1. AlV (P21/m): r2SCAN plasma energy ħω_p 0.35 eV, RMS Fermi velocity 1.40 ×10⁵ m/s, product of resistivity and mean free path 661 ×10⁻¹⁶ Ω m², lowest Drude plasma frequency 0.28 eV, ωp,max 0.44 eV, product of resistivity and electron mean free path along the most favourable axis 426 ×10⁻¹⁶ Ω m²
2. Rh4NdB4 (P42/nmc): r2SCAN lattice vibrational free energy at 50 K 52 meV atom⁻¹, lattice vibrational free energy at 100 K 50 meV atom⁻¹, lattice vibrational free energy at 200 K 38 meV atom⁻¹, lattice vibrational free energy at 298 K 17 meV atom⁻¹, lattice vibrational free energy at 600 K -87 meV atom⁻¹, lattice vibrational free energy at 1000 K -281 meV atom⁻¹
3. CaY2MgAu4 (R-3m): r2SCAN free-carrier plasma energy without interband screening 4.78 eV, minimum unscreened plasma energy over polarizations 4.68 eV, lowest plasmon excitation energy 11.61 eV, localised surface plasmon Q factor (−ε1/ε2) for 633 nm light 1.2, percentage of solar radiation absorbed by an opaque slab 31 %, visible transmittance T_vis at a film thickness of 10 nm 53 %
4. RuCoBi2O8 (Cmmm), temperature: 300 K: r²SCAN+U κph 12 W/(m·K), monoisotopic lattice thermal conductivity 12 W/(m·K), polycrystalline lattice thermal conductivity (100 nm grain size) 7.6 W/(m·K), lattice thermal diffusivity αL 4.5 mm²/s, ρc_v 2.69 MJ/(m³ K), heat-capacity-weighted anharmonic linewidth (% of frequency) 1.7
5. davemaoite (CaSiO3) (Pm-3m), 6 GPa: HSE06 atomic volume 8.9 Å^3/atom [measured: CaSiO3 (P-1) at ambient pressure: volume 13.26 Å³/atom (diffraction)]
6. ilmenite-type SnMgO3, Gd on the Mg site: HSE06 (remark: further charges may be stable; 4f levels left out) (0/+) level relative to the valence band maximum 4.47 eV, (0/+) level's depth below the conduction band minimum 0.04 eV
7. V2Se3 (P-31c), on the lattice of Cr2Se3: r2SCAN net magnetization 0.80 μB/atom
8. CsTlCeF6 (P312): r2SCAN formation energy relative to the convex hull 64 meV atom⁻¹, energy of cohesion 4.64 eV/atom, density ρ 4.37 g/cm³, formation enthalpy with spin-orbit coupling -3.286 eV/atom
9. CrTbTeO6 (P-31c), temperature: 300 K: r²SCAN+U third-order anharmonic force in classically sampled thermal configurations as a percent of the harmonic force 13, four-phonon share of heat-carrying phonon scattering in per cent 4, off-diagonal contribution to lattice thermal conductivity in percent 3
10. Nd2CuO4-type PdLa2O4, in the unit cell of La2CuO4: r²SCAN+rVV10 electronic density of states near the Fermi level (within about 0.2 eV) 0.414 states/eV per atom
11. walstromite (Ca2BaSi3O9), F on the O site, atomic position 2i: 0.4, 0.11, 0.23: r²SCAN with HSE06 band edges no-phonon line energy for hole trapping by the defect in charge state -1 4.45 eV, lattice relaxation energy for hole capture by the -1 charge state 1.54 eV, mean phonon energy Eph for capture of a hole by the -1 charge state 72 meV, Huang–Rhys factor (lower bound) for hole capture in the -1 charge state 21.5, classical barrier ΔEb for non-radiative hole capture in the -1 charge state 1.37 eV, photoluminescence peak energy for radiative recombination of a valence-band hole with the defect in charge state -1 2.91 eV
12. V2BiYO8(100) surface (I-4m2), d_slab = 7.2 Å: HSE12+SOC surface ionization potential 8.37 eV
13. Y2TeO6 (P212121): r2SCAN principal component of the electric field gradient at the tellurium site -4.12 ×10²¹ V/m², electric field gradient asymmetry η at the tellurium nucleus 0.58
14. ReNa2Rb3O6 (C2/m): r2SCAN energy offset between the first and second valence bands 0.07 eV
15. AlCdNaCl6 (P312): r²SCAN+rVV10 electron effective mass mn* (density of states) 0.45 m₀, effective density of states in the conduction band at room temperature 7.6e+18 cm⁻³, energy separation to the next conduction band 0.78 eV, effective hole mass 5.6 m₀, mh* (DOS) 19 m₀, NV (300 K) 2.1e+21 cm⁻³
16. Zn3AuCa2 (Fmmm): r2SCAN width of the photon-energy range with hyperbolic dispersion 0.00 eV, absorptive part ε2 of the interband dielectric function averaged from 800 to 2500 nm 23